Calculated properties

| Formula | Symmetry | Case | Functional | Remark | Result | experiment |
|---|---|---|---|---|---|---|
| GaPtTi4 | I422 | - | PET-OMAD-S (machine-learned potential) | - | C44 44.14 GPa; Poisson's ratio (Voigt–Reuss–Hill average) 0.441 | - |
| L21 GaVMn2 | - | - | HSE06+D3 | - | magnetic moment 1.27 μB per atom | net moment 0.47 μB/atom (at 5 K, on a polycrystal) |
| CuCoF7 | Imma | - | r2SCAN+U | - | magnetic moment 0.00 μB per atom | - |
| Zn2NiCa2 | C2/m | - | r2SCAN | - | ħω_p 3.63 eV; square root of the mean-square Fermi velocity 4.21 ×10⁵ m/s; ρλ 17.6 ×10⁻¹⁶ Ω m²; lowest plasma frequency ω_p 2.85 eV; max. plasma freq. 4.28 eV; resistivity scaling figure of merit ρλ for the best axis 13.8 ×10⁻¹⁶ Ω m² | - |
| FeCrTa2 | Cmcm | - | r2SCAN | - | ⟨ε_2^inter⟩ (800–2500 nm) 53 | - |
| GeC (germanium carbide) | P2/m | two-dimensional structure, 1-layer | HSE06+D3(BJ) | - | calculated E_g (direct) 1.578 eV | - |
| Zr2Pd on top of AlGaN2(000-1) | - | - | r2SCAN with HSE06 band edges | this method failed its lab check | n-type Schottky barrier height 1.38 eV; p-type Schottky barrier height 2.80 eV | - |
| BiNa2AsSe4 | P2/m | - | r2SCAN+rVV10 | - | Se 4p orbital occupancy per atom 4.7; normalized first moment of the occupied Se 4p projected density of states about the VBM -2.06 eV | - |
| film of tungsten disilicide (101) on indium arsenide (110) | - | - | r2SCAN+rVV10 | - | smallest cross-interface atomic separation 2.33 Å; potential step due to the interface dipole 1.01 eV | - |
| RuPSe | P2_1/c | at T = 300 K | r2SCAN | - | upper cut-off frequency enclosing 50% of the integrated spectral thermal conductivity κ(ω) for 100 nm grains 115 1/cm; upper cut-off frequency enclosing 90% of the integrated spectral thermal conductivity κ(ω) for 100 nm grains 199 1/cm | - |
| As2Te5 | C2/m | at T = 300 K | r2SCAN+rVV10 | metallic, and in good metals electrons carry most of the heat; the lattice part leaves out scattering by electrons, so may be too high | phononic part of the thermal conductivity 1.4 W/(m·K); lattice thermal conductivity κ_l in the absence of isotopic disorder 1.4 W/(m·K); polycrystalline lattice thermal conductivity (100 nm grain size) 1.2 W/(m·K); lattice thermal diffusivity (D_lat) 1.1 mm²/s; C_V/V 1.30 MJ/(m³ K); specific-heat-weighted anharmonic phonon linewidth in percent of frequency 2.4 | - |
| PtRhScY (110) | P4mm | thickness t = 11.7 Å | WC | doubtful | density of states within about 0.2 eV of the Fermi energy 0.549 states/eV per atom | - |